CuV2S4 (space group Fd-3m) by HSE06 -> site-resolved spin magnetic moment of Cu 0.10 μB, site-resolved spin magnetic moment of V 1.70 μB
kesterite SnZnAg2Te4, (001) biaxial strain, ε = +2.25% by LDA -> softest optical mode frequency at q = 0 (negative if unstable) 32.05 cm⁻¹
Ga2BaTe2S2 (space group Cccm, #66) by r2SCAN+rVV10 -> CBM effective mass 0.41 mₑ
CaMn2SnO6 (space group R3) by r2SCAN+U -> elastic shear modulus 67 GPa, Young's modulus E 175 GPa
KLiTiTe3 (space group P21/m) by r2SCAN+rVV10 -> absolute value of the nuclear quadrupole coupling constant of lithium 0.029 MHz, Li NQR frequency ν_NQR (highest line) 0.014 MHz, V_zz(Ti) -1.46 ×10²¹ V/m², Ti-site field-gradient asymmetry parameter 0.28, absolute value of the nuclear quadrupole coupling constant of titanium 8.72 MHz, Ti NQR frequency ν_NQR (highest line) 1.85 MHz
C20H13BrClN3O (space group P-1) by r2SCAN+rVV10 -> N 2p orbital occupancy per atom 3.2, mean energy of the filled nitrogen 2p states measured from the valence band edge -4.47 eV, Br 4p orbital occupancy per atom 5.0, mean energy of the filled bromine 4p states measured from the valence band edge -2.34 eV, Cl 3p orbital occupancy per atom 5.0, mean energy of the filled chlorine 3p states measured from the valence band edge -3.50 eV
Ca3Fe3As4O16 (space group P21/c, #14) by HSE06 -> computed VBM–CBM gap 3.06 eV
A-type Pr2O3 (space group P-3m1) by vdW-DF2 -> lattice constant a 3.958 Å, lattice constant c 6.298 Å [measured: a = 3.85, c = 6 Å (powder X-ray diffraction)]
Au2MnMgO6 (space group C2/c, #15) by r2SCAN+U -> mean Bader basin volume V_Bader of Mg 4.5 Å^3, mean Bader basin volume V_Bader of Mn 6.9 Å^3, mean Bader basin volume V_Bader of Au 16.5 Å^3, mean Bader basin volume V_Bader of O 12.1 Å^3
AlCuSeS (space group I212121, #24) by r2SCAN -> high-frequency dielectric constant 6.47, ionic dielectric constant 1.96, refractive index n 2.54, birefringence magnitude 0.009, sub-bandgap reflectance 0.190, electronic dipole polarizability 12.3 Å³ per formula unit
beta-V2O5, vanadium self-interstitial by r2SCAN+rVV10 with HSE06 band edges -> 300 K emission peak width (FWHM) for capture of a VBM hole by the +4 charge state 0.60 eV
C23H14O3 (space group P-1, #2) by r2SCAN+rVV10 shifted to the HSE06 gap -> refractive index at 589 nm for light polarized at 8° to a 1.77, real part of the refractive index at 589 nm with the electric field 39° off the b axis 1.98, principal index of refraction at λ = 589 nm with vibration direction 20° from c 2.11